First-principles data

| crystal | space group | functional | estimated energy of the first Ce³⁺ 4f–5d absorption band [eV] |
|---|---|---|---|
| CaLuHfO3N | Pnma | PBEsol ΔSCF, scaled to measurement | 2.55 |
| monoclinic ordered Ba0.5Ca0.5CO3 | P21/m | r2SCAN+U ΔSCF, scaled to measurement | 3.53 |